DFT results

* B2 MnPd (Pm-3m), Si substituting for Pd, 1 in 16: PET-OMat-S (machine-learned potential) ΔE_sub 0.76 eV
* Cs₂PbZn₂Se₄ (C2/m, monoclinic): r2SCAN+rVV10 shifted to the HSE06 gap static index of refraction (electronic only) 2.46, electronic contribution to the dielectric constant 6.06, n at 589 nm 2.66, long-wavelength refractive-index anisotropy 0.110, optical anisotropy Δn (589 nm) 0.147, direct absorption onset at α = 1 μm⁻¹ 2.71 eV
* ScPd₄CuGa₂ (P4/mmm, tetragonal): DFT-r2SCAN bulk modulus B 155 GPa
* PbSnTe₂ (Fd3̄m, cubic): DFT-HSE06 computed Eg (direct) 0.64 eV
* Zn5Te4S (Imm2), temperature: 300: Boltzmann equation in the hybrid HSE06 average lattice thermal conductivity at 300 K from the Boltzmann transport equation (HSE06) 7.86 W m-1 K-1, κL along the lowest-κ direction at 300 K (HSE06, BTE) 7.08 W m-1 K-1, lattice thermal conductivity anisotropy ratio κ_max/κ_min at 300 K (BTE, HSE06) 1.21, mean relative phonon linewidth at 300 K (BTE, HSE06) 1.47 %, fractional contribution of the wave-like channel to κph at T = 300 K (BTE, HSE06 force constants) 1.52 %
* HfSiO4 (I41/amd), vacancy of Hf next to a vacancy of O: PBE0 (remark: the host may rearrange around v_Hf–v_O(+2)) (0/2+) CTL above the VBM 1.59 eV
* Cu₂InSn (Pmm2, orthorhombic): DFT-r2SCAN n(Cu 3d) per atom summed over filled states 9.7, centroid of the occupied Cu 3d PDOS (EF = 0) -3.66 eV, n(In 5s) per atom summed over filled states 1.2, centroid of the occupied In 5s PDOS (EF = 0) -6.02 eV, n(In 5p) per atom summed over filled states 2.3, centroid of the occupied In 5p PDOS (EF = 0) -3.67 eV
* LaScAg₂Cd₂P₄ (P3m1, trigonal): DFT-r2SCAN computed min. direct gap 1.044 eV
* LiBiCu2F8 (I422): r2SCAN+U ΔE_hull 31 meV atom⁻¹, crystal density 5.62 g cm⁻³, spin-orbit-corrected formation energy per atom -2.264 eV per atom
* TaIrSi(001) slab (Pnma, orthorhombic), outermost layer Ta, subsurface Si: DFT-r2SCAN surface energy σ 3.09 J/m2
* R-3m LaCuO2(11-20) on R-3c GaF3(11-20): r2SCAN+rVV10 separation work 1.32 J/m2, shortest nearest-neighbor distance across the interface 1.82 angstrom, interface dipole -2.99 eV
* bridgmanite (MgSiO₃) (Pnma, orthorhombic): DFT-HSE06 electronic contribution to the dielectric constant 3.16, refractive index n 1.78, birefringence 0.005, sub-bandgap reflectance 0.079, electronic polarizability volume 4.07 Å³ per formula unit [lab value: refractive index = 1.738 (orthorhombic perovskite, single crystal, at 589 nm, greatest principal value); MgSiO3 (Pbca): electronic permittivity = 2.66 (along c, 60 K, polarised infrared reflectance); MgSiO3 (enstatite, Pbca): size of the birefringence = 0.009 (single crystal, at 589 nm, natural mineral, gamma minus alpha)]
* CuMnO₃ (P1̄, triclinic): r2SCAN+U ΔE_hull 11 meV atom⁻¹, crystal density 5.71 g cm⁻³
* CoRh₂Al₄ (P4/mmm, tetragonal): DFT-r2SCAN d ln μ/d ln V of the magnetic moment μ 2.96, bulk modulus (K) 159 GPa
* FeTi2Si2 (C2/m): DFT-PBEsol volume 13.7 Å^3/atom
* K2ZrTiO6 (Cm): r2SCAN+rVV10 volume 13.2 Å^3/atom